| Formula | Symmetry | Case | Functional | Remark | Result | measured |
|---|---|---|---|---|---|---|
| AlP₃O₉ | P2₁/c, #14 | - | r2SCAN+rVV10 | - | average volume per atom 16 Å3/atom | volume 13.98 Å³/atom (296 K, diffraction) |
| chalcopyrite LiInTe₂ | - | - | DFT-LDA | - | average volume per atom 31 Å3/atom | - |
| Mg2ZrI6 | P3m1 | gap: HSE06, wavelength: 589, thickness: 500 | PBE with spin-orbit coupling, by independent particles and with the shift to HSE06's gap, at long wavelengths | - | static refractive index (independent-particle approximation with spin-orbit coupling) 2.74; static birefringence Δn (IPA, with SOC) 0.589 | - |
| SrPd₂In₂ | I4/mmm, #139 | - | DFT (PBEsol) | - | total magnetic moment per atom 0.0 μB/atom | - |
| ordered ZnTe₀.₅Se₀.₅ | R3m, #160 | - | HSE06 hybrid DFT | - | calculated Eg^dir 1.55 eV | ZnTe0.5Se0.5 (alloy, F-43m): band gap 2.3 eV |
| ZrNbMoB₇ | R3̄m, #166 | - | DFT (PBE) | - | modulus of rigidity (G) 199 GPa; tensile modulus 480 GPa | - |
| CsScF₄ | P4/mbm, #127 | - | r2SCAN+rVV10 | - | density 4.04 g/cc; energy relative to competing phases 3 meV per atom; cohesive energy 5.36 eV/atom | - |
| Na₂SnO₃ | C2/m, #12 | - | r2SCAN meta-GGA | without LO-TO splitting | highest-frequency Γ mode without LO–TO splitting 566 1/cm | - |
| Li₃Mn₂Fe₃O₈ | Pc, #7 | - | r2SCAN meta-GGA | - | total magnetic moment per atom 0.3 μB/atom | - |
| RbOH·H₂O | Cmc2₁, #36 | - | r2SCAN+rVV10 | - | density 3.01 g/cc; energy relative to competing phases -22 meV per atom; cohesive energy 3.59 eV/atom | - |
| mixed-valence perovskite CsAuBr₃ | - | - | r2SCAN+rVV10 | - | modulus of rigidity (G) 8.9 GPa; tensile modulus 23 GPa | - |
| TaWN₂ | P6̄m2, #187 | - | DFT (PBE) | - | average volume per atom 11 Å3/atom | - |
| BaSrNbTiO6 | Pmmm | - | MACE-MPA-0 (machine-learned potential) | - | wavenumber of the lowest-lying optical phonon at the Brillouin zone centre (negative if imaginary) -102.7 1/cm | - |
| ZnFe2RuO6 | R3 | - | r2SCAN meta-GGA | - | average volume per atom 10 Å3/atom | - |
| Ti₃AuC | Pm3̄m, #221 | - | DFT (PBEsol) | - | average volume per atom 14 Å3/atom | - |
| Cu | - | (001)-oriented slab, about 11 Å thick | PW91 | - | density of states within about 0.2 eV of the Fermi energy 0.336 states/eV per atom | - |
| IrAgCu₂ | I4̄m2, #119 | - | DFT (PBEsol) | - | C44 69.66 GPa; isotropically averaged Drude plasma energy 3.035 eV; bare in-plane plasma frequency ωp,ab 3.240 eV; Drude ħω_p (c-axis component) 2.575 eV; ρ × λ (directional average) 16.26 10⁻¹⁶ Ω m²; basal-plane ρλ 14.02 10⁻¹⁶ Ω m² | - |
| Cs₂LiVO₄ | Pmn2₁, #31 | wavelength: 1064 | crystal optics for second-harmonic generation (r2SCAN+rVV10's bands, shifted to HSE06's gap) | - | double refraction for 1064 nm light 0.015; short-wavelength phase-matching limit of the SHG output 771 nm | - |
| Tl₂InGaTe₄ | I4̄2m, #121 | - | HSE06 hybrid DFT | - | calculated bandgap energy 0.9 eV | Tl2InGaTe4 (alloy, I4/mcm): band gap 0.88 eV (photocurrent spectrum) |
| NaBiTe₂ | R3̄m, #166 | - | DFT (PBEsol) | - | wavenumber of the lowest-lying optical phonon at the Brillouin zone centre (negative if imaginary) 72.17 1/cm; mean κ_lat (T = 300 K) 1.274 W/m-K; 300 K lattice thermal conductivity (LTC) transverse to the c axis 1.464 W/m-K; c-axis phonon thermal conductivity κph at T = 300 K 0.894 W/m-K; isotropic average of the lattice thermal conductivity tensor at 300 K in the absence of isotopic disorder 1.282 W/m-K | NaBiTe2 (alloy, Fm-3m): thermal conductivity 0.64 W/(m K) (300 K) |
| BiZnAsBr₂ | Pm, #6 | - | r2SCAN+D4 | - | minimum splitting between the top two valence bands near the VBM 0.05 eV; mh* along the lightest direction 0.13 m_0; splitting between the top two valence bands at the VBM 0.11 eV; average in-plane mh* 0.20 m_0 | - |
| La₂C | R3̄m, #166 | - | r2SCAN meta-GGA | - | basal-plane ρλ 16.03 10⁻¹⁶ Ω m²; c-axis resistivity–mean free path product 34.49 10⁻¹⁶ Ω m² | - |
| ordered FeSi₀.₇₅Ge₀.₂₅ | R3, #146 | neutral Si antisite on the Fe site (next to 6 Fe, 1 Ge and 6 Si), 32-atom cell | r2SCAN meta-GGA | - | average nearest-neighbor outward relaxation at the defect site 0.019 Å; greatest distance moved by any host atom 0.196 Å | - |
| SnGeS₂Se₂ | Cm, #8 | two-dimensional crystal, 2 layers | revPBE+D3(BJ) | - | energy of cleavage 0.6 J m⁻² | - |